Computed values

Compound  Symmetry  System  Theory  Remark  Result  experimental value
tetragonal Pt₃Ge(101)/monoclinic MoO₂(101̄) interface, coincidence cell 3  -  -  r²SCAN+rVV10  -  work of separation W_sep 1.67 J/m2; minimum distance across the interface d_min 1.83 Å; ΔΦ (Pt₃Ge relative to MoO₂) 0.575 eV  -
Heusler Cu₂NiSn  -  -  r²SCAN0  -  E_form 0.07 eV atom⁻¹  Cu2NiSn (alloy, Fm-3m): formation enthalpy -56.39 kJ/mol (298 K, tin solution drop calorimetry)
Rb₂PaF₇  C2/c  n-type carriers  r²SCAN+SOC  The electrons are so heavy that they may hop rather than move in bands, which the calculation assumes  thermoelectric power at 300 K and a carrier density of 1e+18 cm⁻³ -821 μV K⁻¹; thermoelectric power at 300 K and a carrier density of 1e+19 cm⁻³ -622 μV K⁻¹; thermoelectric power at 300 K and a carrier density of 1e+20 cm⁻³ -424 μV K⁻¹; thermoelectric power at 300 K and a carrier density of 1e+21 cm⁻³ -221 μV K⁻¹  -
NiO2  R-3m  sheet, 2 layers  HSE06+D3  -  calculated minimum vertical band gap 3.027 eV  -
Li₃TlCl₆  C2/m  -  r2SCAN meta-GGA  -  bulk elastic modulus 20 GPa  -
CuMg2InS4  I-42m  Cu vacancy  r²SCAN with HSE06 band edges  further charges may be stable  transition level ε(0/−) measured from the VBM 0.45 eV; transition level ε(0/−) measured down from the CBM 1.96 eV  -
La₄Au  I4/mmm  -  r2SCAN meta-GGA  -  shear modulus 19.3 GPa; Young modulus 49.3 GPa; ν 0.28; calculated density 7.37 g/cm3; bulk modulus 36.7 GPa; A^U 0.74  -
AlCrRhO₆  P4₂nm  at 300 K  r2SCAN meta-GGA  -  cubic anharmonicity of the forces at classical thermal amplitudes as a percentage of the harmonic term 13; 4ph percentage of the scattering rate of heat-carrying modes 3; wave-like tunneling share of κL in percent 2  -
alpha-Mg₃N₂  -  Si-on-N substitution (Si_N), site 8a at 0 0 0  DD-RSH-CAM  further charges may be stable  transition level ε(3+/0) measured from the VBM 2.16 eV; transition level ε(3+/0) measured down from the CBM 1.19 eV; transition level ε(0/−) measured from the VBM 2.50 eV; transition level ε(0/−) measured down from the CBM 0.85 eV  -
Ti2NbGe2  P4/mbm  -  r2SCAN meta-GGA  -  shear modulus 92.6 GPa; Young modulus 232 GPa; ν 0.25; calculated density 6.87 g/cm3; bulk modulus 153 GPa; A^U 0.19  -
MnGeTeO₆  P312  at 600 K  r²SCAN+U  -  frequency below which phonons contribute 50% of κL in 100 nm grains 96 cm^-1; frequency below which phonons contribute 90% of κL in 100 nm grains 328 cm^-1  -
TlCuZrF7  Cmcm  -  r²SCAN+U  -  E above hull 29 meV per atom; calculated density 5.55 g/cm3; formation energy with SOC -2.970 eV atom⁻¹  -
Sr₂Nb₃O₈  C2/m  -  SCAN+rVV10  doubtful: it includes the strain energy of another functional's geometry  E_form -3.04 eV atom⁻¹  -
Co₃OF₅  P2₁  -  HSE06 hybrid DFT  -  calculated smallest direct band-gap energy Eg,dir 2.75 eV  -
Mg₃Zn₂S₃Se₂  R3m  -1.5% uniaxial strain along [1-100]  DFT (PBEsol)  -  min. optical phonon freq. at Γ (imag. as negative) 30.98 cm^-1; direction-averaged optical dielectric constant 5.271; direction-averaged n(0) 2.296  -
Rb₂ReI₄Br₂  C2/m  -  r²SCAN+rVV10  -  electric field gradient Vzz at Rb 0.57 ×10²¹ V/m²; asymmetry parameter η of the Rb EFG tensor 0.33; magnitude of CQ(Rb) 1.85 MHz; highest zero-field quadrupole resonance frequency of the Rb nuclei 0.939 MHz; electric field gradient Vzz at Re -6.05 ×10²¹ V/m²; asymmetry parameter η of the Re EFG tensor 0.34  -
Ba₂CuTaS₆  P3̄m1  -  HSE06 hybrid DFT  -  maximum absolute site-projected moment within Cu spheres 0.52 Bohr magnetons; maximum absolute site-projected moment within S spheres 0.15 Bohr magnetons  -
Sc₄BiSe₃  Pmmm  neutral Sc on the Bi site (Sc_Bi), 32-atom cell, from the pure elements  PET-OMAD-S (machine-learned potential)  -  formation enthalpy 2.99 eV  -
Cu3Ag2Al8  Cmmm  -  r2SCAN meta-GGA  -  distance between the nearest copper and aluminum atoms 2.51 Å; distance between the nearest silver and aluminum atoms 2.56 Å  -
BaPdPtIn₂  P4/nmm  -  r2SCAN meta-GGA  -  volume 24.6 Å³/atom  -
KH₄F₅  I4₁/a  Na-on-K substitution (Na_K), in the growth that favours it most  r²SCAN with HSE06 band edges  -  ΔHf (EF = E_VBM + Eg/2) 0.00 eV  -
K₂NiP₂  Cmcm  at 300 K  r2SCAN meta-GGA  -  median mean free path Λ of thermal energy carriers 12 nm; thermal-conductivity-weighted median phonon group velocity 2.3 km/s; median relaxation time τ of the heat carriers 5.1 ps  -
Sr₂Au₂Bi  Cmmm  -  r²SCAN+rVV10  -  bulk elastic modulus 50 GPa  -
KLiPbF₆  P3̄1c  -  r2SCAN meta-GGA  -  volume 16.3 Å³/atom  -
ZnAs₂O₄  P4₂/mbc  -  r2SCAN meta-GGA  -  electron density-of-states effective mass 1.0 m₀; effective density of states in the conduction band at 300 K 2.6e+19 cm⁻³; energy separation between the two lowest conduction bands 0.25 eV; hole effective mass mh* 1.9 m₀; m*_DOS,h 3.8 m₀; effective density of states in the valence band at 300 K 1.9e+20 cm⁻³  -
CaCdZn₂Te₄ (001)  I4̄2m  -  r²SCAN+rVV10  -  surface energy 0.44 J/m2  -
BaSrCa2Se4  P2/m  -  r²SCAN+rVV10  -  E above hull 34 meV per atom; atomisation energy per atom 4.76 eV atom⁻¹; calculated density 4.38 g/cm3  -
D024 TiNi₃  -  -  r²SCAN+SOC  The undoped crystal's own electrons and holes change the coefficient by 10 μV/K or more up to 10²¹ per cm³ at 300 K, up to 10²¹ at 600 K and up to 10²¹ at 900 K, and the second set's often at heavier doping and lower temperature too. Those values, of which some even have their sign reversed, hang on the overlap, and on giving electrons and holes the same relaxation time  σ/τ (undoped, 300 K) 79 ×10¹⁸ per Ω m s; σ/τ (undoped, 600 K) 81 ×10¹⁸ per Ω m s; σ/τ (undoped, 900 K) 84 ×10¹⁸ per Ω m s  -
Ta  Im3̄m  -0.5% biaxial strain in the (111) plane  r²SCAN+SOC  -  DOS near EF (about ±0.2 eV) 1.308 states/eV per atom; average vF 5.931 10⁵ m/s; polarization-averaged intraband plasma energy 8.721 eV; Drude plasma frequency for light polarized in the basal plane 8.722 eV; intraband plasma frequency ωp (E ∥ c) 8.719 eV; orientationally averaged ρλ figure of merit 4.348 10⁻¹⁶ Ω m²  unstrained Ta (Im-3m): plasma energy 6.2 eV, plasma energy 7.2 eV (295 K, Drude fit)
Sc5Pd4Sn  P4/mmm  -  r2SCAN meta-GGA  -  avg. Bader charge (Sc) 1.55 e; avg. Bader charge (Pd) -1.63 e; avg. Bader charge (Sn) -1.25 e  -
MgSnAsP  I2₁2₁2₁  interstitial H (Hᵢ), in the growth that favours it most  r²SCAN+rVV10 with HSE06 band edges  -  ΔHf (EF = E_VBM + Eg/2) 1.32 eV  -
YCoMnO₅  C2/c  -  r²SCAN+U  -  calculated density 5.28 g/cm3; decomposition energy (negative if stable) 13 meV per atom  -